Simulation summary

- ZrBi (#63): r²SCAN density 9.83 g/cm³, energy above competing phases -58 meV/atom, cohesive energy 4.46 eV/atom, states at Fermi level 0.62 per eV per atom
- Ca2MgAl3 (#194): r2SCAN, for the best-conducting or the mean polarisation energy of the lowest plasmon for the best-conducting or the mean polarisation 12.43 eV
- Li4MgWN4 (Pmmn): r²SCAN density 4.38 g/cm³, energy above competing phases 22 meV/atom, cohesive energy 4.45 eV/atom
- BGGS (BaGa2GeS6) (#1): HSE06 computed least direct gap 3.85 eV; vs lab value: BaGa2GeS6 (alloy, R3): band gap = 3.23 eV
- rock-salt silver monobromide (#225), P = 8 GPa: PET-OMAD-S (machine-learned potential) shear modulus (Hill average) 10.45 GPa, Young's modulus (Hill average) 30.16 GPa, elastic constant C11 145.8 GPa, elastic constant C12 58.34 GPa, elastic constant C44 1.53 GPa, Poisson's ratio (Hill average) 0.443; vs lab value: AgBr (Fm-3m) at ambient pressure: Young's modulus = 24.7 GPa, Poisson's ratio = 0.401 (isotropic-solid value); AgBr (NaCl type, Fm-3m) at ambient pressure: C12 = 32.7 GPa (single crystal, 300 K), C44 = 7.24 GPa (single crystal, 300 K); AgBr (cubic, Fm-3m) at ambient pressure: C11 = 56.3 GPa (single crystal, 298 K); AgBr (rock salt, Fm-3m) at ambient pressure: shear modulus = 8.78 GPa (single crystal, 300 K, Hill average of measured single-crystal constants, ultrasonic pulse)
- rubidium(I) oxide (Rb2O) (#136): rev-vdW-DF2 energy of formation -1.0 eV/atom; vs lab value: Rb2O (antifluorite, Fm-3m): formation enthalpy = -330 kJ/mol, or -1.14 eV/atom (298 K)
- HfVMn (#74): r²SCAN computed band gap 0.0 eV
- KMgBi (#129): revTPSS computed smallest direct gap 0.551 eV; vs lab value: band gap = 0.02 eV (single crystal, 5.2 K, scanning tunnelling spectroscopy)
- 2H-LiNbSe2 (#194): r²SCAN volume 18 Å³/atom
- NaTaN2 (#166): r²SCAN density 8.10 g/cm³, cohesive energy 5.77 eV/atom
- Ca5MgB2N6 (Pmm2): r²SCAN net moment 0.0 μB/atom
- AgGa2O4H (R-3m): r2SCAN+rVV10 energy of formation -1.6 eV/atom
- TiMoN (#156): PET-OMat-S (machine-learned potential) lowest optical phonon at the zone centre (negative if imaginary) 169.6 cm⁻¹
- In2Ga2Se3Te (Pm), sheet, 1 layer: PBEsol+D3(BJ) cleavage energy 0.5 J/m2
- tetragonal titanium(II) hydride: GGA-PBEsol lattice constant a 3.176 Å, lattice constant c 4.139 Å, density 3.967 g/cm³, mean distance to the nearest neighbour 1.895 Å, shortest distance from Ti to its first shell of neighbours 1.895 Å, longest distance from Ti to its first shell of neighbours 1.895 Å; vs lab value: a = 3.163, c = 4.391 Å, density = 3.9 g/cm³ (tetragonal)
- MgVHO2 (#123): r²SCAN largest atomic moment 1.10 μB, magnetisation 0.00 T, lead of parallel spins over the best other order -165 meV per magnetic atom